{"formula": "Ruddlesden-Popper barium orthostannate", "case": "under an applied pressure of 3 GPa", "xc": "PET-MAD-S 1.6 (machine-learned potential)", "mean phonon thermal conductivity κ_ph at a temperature of 300 K [W m-1 K-1]": 7.474, "κ_L (⊥ c, 300 K) [W m-1 K-1]": 8.208, "lattice thermal conductivity κ_L along c at room temperature [W m-1 K-1]": 6.006, "isotropic average of the lattice thermal conductivity tensor at room temperature in the absence of isotopic disorder [W m-1 K-1]": 7.530}
{"formula": "ScAuSi (scandium gold silicide)", "sg": "F-43m", "xc": "PET-OMat-S+D3(BJ) (machine-learned potential)", "mean phonon thermal conductivity κ_ph at a temperature of 300 K [W m-1 K-1]": 11.07, "isotropic average of the lattice thermal conductivity tensor at room temperature in the absence of isotopic disorder [W m-1 K-1]": 11.15}
{"formula": "BN", "sg": "F-43m", "observed": "thermal conductivity = 7.4 W/(cm K) (zincblende)", "xc": "PET-MAD-S 1.6 (machine-learned potential)", "mean phonon thermal conductivity κ_ph at a temperature of 300 K [W m-1 K-1]": 835.9, "isotropic average of the lattice thermal conductivity tensor at room temperature in the absence of isotopic disorder [W m-1 K-1]": 1662}
{"formula": "ordered Cd0.5Hg0.5S", "sg": "P3m1", "case": "under an applied pressure of 2 GPa", "xc": "PET-OMAD-S (machine-learned potential)", "mean phonon thermal conductivity κ_ph at a temperature of 300 K [W m-1 K-1]": 1.443, "κ_L (⊥ c, 300 K) [W m-1 K-1]": 1.590, "lattice thermal conductivity κ_L along c at room temperature [W m-1 K-1]": 1.150, "isotropic average of the lattice thermal conductivity tensor at room temperature in the absence of isotopic disorder [W m-1 K-1]": 1.458}
{"formula": "GaInN2", "sg": "P-4m2", "xc": "PET-OMat-S (machine-learned potential)", "mean phonon thermal conductivity κ_ph at a temperature of 300 K [W m-1 K-1]": 88.25, "κ_L (⊥ c, 300 K) [W m-1 K-1]": 97.55, "lattice thermal conductivity κ_L along c at room temperature [W m-1 K-1]": 69.65, "isotropic average of the lattice thermal conductivity tensor at room temperature in the absence of isotopic disorder [W m-1 K-1]": 95.90}
{"formula": "wurtzite zinc sulphide", "case": "biaxial ε_∥ = +1.5%, (0001) plane", "observed": "unstrained ZnS (F-43m): thermal conductivity = 27.2 W/(m K) (298 K, multispectral-grade CVD); unstrained ZnS (wurtzite, P63mc): thermal conductivity = 27 W/(m K) (in the basal plane); unstrained ZnS (zincblende, F-43m): thermal conductivity = 26.4 W/(m K) (273 K, mineral)", "xc": "PET-OMAD-S (machine-learned potential)", "mean phonon thermal conductivity κ_ph at a temperature of 300 K [W m-1 K-1]": 35.13, "κ_L (⊥ c, 300 K) [W m-1 K-1]": 35.11, "lattice thermal conductivity κ_L along c at room temperature [W m-1 K-1]": 35.18, "isotropic average of the lattice thermal conductivity tensor at room temperature in the absence of isotopic disorder [W m-1 K-1]": 39.02}
{"formula": "AlB3As4", "sg": "P-43m", "xc": "PBEsol", "mean phonon thermal conductivity κ_ph at a temperature of 300 K [W m-1 K-1]": 102.8, "isotropic average of the lattice thermal conductivity tensor at room temperature in the absence of isotopic disorder [W m-1 K-1]": 105.1}
{"formula": "cadmium cyanamide (CdCN2)", "sg": "R-3m", "case": "under an applied pressure of 5 GPa", "xc": "PET-MAD-S 1.6 (machine-learned potential)", "mean phonon thermal conductivity κ_ph at a temperature of 300 K [W m-1 K-1]": 8.175, "κ_L (⊥ c, 300 K) [W m-1 K-1]": 8.468, "lattice thermal conductivity κ_L along c at room temperature [W m-1 K-1]": 7.590, "isotropic average of the lattice thermal conductivity tensor at room temperature in the absence of isotopic disorder [W m-1 K-1]": 8.269}
{"formula": "aluminum arsenide (AlAs)", "case": "uniaxial strain ε = -1.2% along [110]", "observed": "unstrained AlAs (F-43m): thermal conductivity = 0.8 W/(cm K) (300 K)", "xc": "PET-OMAD-S (machine-learned potential)", "mean phonon thermal conductivity κ_ph at a temperature of 300 K [W m-1 K-1]": 63.90, "isotropic average of the lattice thermal conductivity tensor at room temperature in the absence of isotopic disorder [W m-1 K-1]": 63.90}
{"formula": "antifluorite lithium sulphide", "sg": "Fm-3m", "xc": "PBEsol", "mean phonon thermal conductivity κ_ph at a temperature of 300 K [W m-1 K-1]": 13.30, "isotropic average of the lattice thermal conductivity tensor at room temperature in the absence of isotopic disorder [W m-1 K-1]": 13.88}
{"formula": "zinc-blende GaP", "sg": "F-43m", "case": "at 0.5 GPa", "observed": "GaP (cubic, F-43m) at ambient pressure: thermal conductivity = 0.77 W/(cm K) (300 K)", "xc": "PET-OMat-S (machine-learned potential)", "mean phonon thermal conductivity κ_ph at a temperature of 300 K [W m-1 K-1]": 100.9, "isotropic average of the lattice thermal conductivity tensor at room temperature in the absence of isotopic disorder [W m-1 K-1]": 111.7}
{"formula": "B4AsN3", "sg": "P-43m", "xc": "PET-MAD-S 1.6 (machine-learned potential)", "mean phonon thermal conductivity κ_ph at a temperature of 300 K [W m-1 K-1]": 39.36, "isotropic average of the lattice thermal conductivity tensor at room temperature in the absence of isotopic disorder [W m-1 K-1]": 40.65}
{"formula": "α-quartz SiO2", "sg": "P3121", "observed": "thermal conductivity = 7.6 W/(m K) (quartz, 293 K), thermal conductivity = 6.5 W/(m K) (α-quartz, single crystal, in the basal plane), thermal conductivity = 12.6 W/(m K) (quartz, single crystal, along c, 298 K)", "xc": "PBEsol", "remark": "doubtful", "mean phonon thermal conductivity κ_ph at a temperature of 300 K [W m-1 K-1]": 5.047, "κ_L (⊥ c, 300 K) [W m-1 K-1]": 4.013, "lattice thermal conductivity κ_L along c at room temperature [W m-1 K-1]": 7.113, "isotropic average of the lattice thermal conductivity tensor at room temperature in the absence of isotopic disorder [W m-1 K-1]": 5.057}
{"formula": "marcasite-type iron diselenide", "sg": "Pnnm", "observed": "thermal conductivity = 7.96 W/(m K) (polycrystal, 99.7% dense, 300 K, less the electrons' part, laser flash)", "xc": "PET-OMat-S (machine-learned potential)", "mean phonon thermal conductivity κ_ph at a temperature of 300 K [W m-1 K-1]": 26.63, "isotropic average of the lattice thermal conductivity tensor at room temperature in the absence of isotopic disorder [W m-1 K-1]": 31.98}
{"formula": "ordered Mg0.5Zn0.5O", "sg": "P-6m2", "xc": "PET-MAD-S 1.6 (machine-learned potential)", "mean phonon thermal conductivity κ_ph at a temperature of 300 K [W m-1 K-1]": 30.27, "κ_L (⊥ c, 300 K) [W m-1 K-1]": 23.76, "lattice thermal conductivity κ_L along c at room temperature [W m-1 K-1]": 43.30, "isotropic average of the lattice thermal conductivity tensor at room temperature in the absence of isotopic disorder [W m-1 K-1]": 31.64}
{"formula": "loellingite iron diarsenide", "case": "uniaxial strain ε = +3% along [100]", "xc": "PET-MAD-S 1.6 (machine-learned potential)", "mean phonon thermal conductivity κ_ph at a temperature of 300 K [W m-1 K-1]": 32.23, "isotropic average of the lattice thermal conductivity tensor at room temperature in the absence of isotopic disorder [W m-1 K-1]": 32.49}
{"formula": "cadmium(II) chloride (CdCl2)", "sg": "R-3m", "xc": "PET-OMat-S+D3(BJ) (machine-learned potential)", "mean phonon thermal conductivity κ_ph at a temperature of 300 K [W m-1 K-1]": 2.495, "κ_L (⊥ c, 300 K) [W m-1 K-1]": 3.271, "lattice thermal conductivity κ_L along c at room temperature [W m-1 K-1]": 0.942, "isotropic average of the lattice thermal conductivity tensor at room temperature in the absence of isotopic disorder [W m-1 K-1]": 2.513}
{"formula": "ordered Ge0.5Si0.5C", "sg": "P-4m2", "xc": "PET-MAD-S 1.6+D3(BJ) (machine-learned potential)", "mean phonon thermal conductivity κ_ph at a temperature of 300 K [W m-1 K-1]": 220.9, "κ_L (⊥ c, 300 K) [W m-1 K-1]": 229.4, "lattice thermal conductivity κ_L along c at room temperature [W m-1 K-1]": 203.9, "isotropic average of the lattice thermal conductivity tensor at room temperature in the absence of isotopic disorder [W m-1 K-1]": 356.3}
{"formula": "chalcopyrite-type LiPN2", "case": "under an applied pressure of 5 GPa", "xc": "PET-OMat-S (machine-learned potential)", "mean phonon thermal conductivity κ_ph at a temperature of 300 K [W m-1 K-1]": 46.27, "κ_L (⊥ c, 300 K) [W m-1 K-1]": 45.18, "lattice thermal conductivity κ_L along c at room temperature [W m-1 K-1]": 48.46, "isotropic average of the lattice thermal conductivity tensor at room temperature in the absence of isotopic disorder [W m-1 K-1]": 48.54}
{"formula": "antifluorite lithia", "case": "+1.5% shear, axes [001] and [110]", "xc": "PBEsol", "remark": "doubtful", "mean phonon thermal conductivity κ_ph at a temperature of 300 K [W m-1 K-1]": 19.19, "isotropic average of the lattice thermal conductivity tensor at room temperature in the absence of isotopic disorder [W m-1 K-1]": 19.75}
{"formula": "hexagonal lanthanum oxysulfide", "observed": "thermal conductivity = 0.05 W/(cm K), or 5 W/(m K) (hexagonal, single crystal)", "xc": "PET-OMat-S+D3(BJ) (machine-learned potential)", "mean phonon thermal conductivity κ_ph at a temperature of 300 K [W m-1 K-1]": 10.90, "κ_L (⊥ c, 300 K) [W m-1 K-1]": 12.05, "lattice thermal conductivity κ_L along c at room temperature [W m-1 K-1]": 8.611, "isotropic average of the lattice thermal conductivity tensor at room temperature in the absence of isotopic disorder [W m-1 K-1]": 10.92}